According to r²SCAN, IrLi4O4 (space group I4/m) has a volume of 10.4 Å3/atom.
At the PET-OMat-S (machine-learned potential) level, Ta2ZrN (space group P4/nmm) shows a volume of 15.5 Å3/atom.
According to r²SCAN, HfTa4MoAs6 (space group P-6m2) has a volume of 17.5 Å3/atom.
In the lab, Lu2BaSe4 (Pnma) shows a volume of 27.54 Å³/atom (293 K, diffraction). According to r2SCAN+D3(BJ)-ATM, Lu2BaSe4 (space group Fd-3m) has a volume of 32.2 Å3/atom.
According to HSE, AlIrVLi (space group F-43m) has a volume of 13.0 Å3/atom.
According to r²SCAN, WZr2N4 (space group C2/m) has a volume of 12.3 Å3/atom.
At the r2SCAN+SOC level, Ti2CuC (space group P63/mmc) shows a volume of 12.9 Å3/atom.
According to HSE, GeSc2Te4 (space group I-4) has a volume of 37.8 Å3/atom.
As measured, LaC2 (I4/mmm) has a volume of 16.95 Å³/atom (diffraction). According to r²SCAN, lanthanum carbide (space group Immm) has a volume of 16.4 Å3/atom.
At the GFN1-xTB (tight binding) level, Al2Ga4AsP5 (space group Cm) shows a volume of 22.2 Å3/atom.
When ZnV2O6 (C2) is measured, the volume is 11.07 Å³/atom (diffraction). At the r²SCAN level, ZnV2O6 (space group P-31m) shows a volume of 10.0 Å3/atom.
According to r²SCAN, AlMo2N5 (space group P3m1) has a volume of 9.7 Å3/atom.
At the MACE-MPA-0 (machine-learned potential) level, Ni2VSi2 (space group I4/mmm) shows a volume of 12.4 Å3/atom.
At the r2SCAN+rVV10 level, HgGdCsTe3 (space group Cmcm) shows a volume of 37.0 Å3/atom.
At the r²SCAN level, In2Cu2Pd3 (space group C2/m) shows a volume of 15.5 Å3/atom.
At the GGA-PBEsol level, Ni2La3N6 (space group I4/mmm) (remark: not the ground state; doubtful) shows a volume of 13.6 Å3/atom.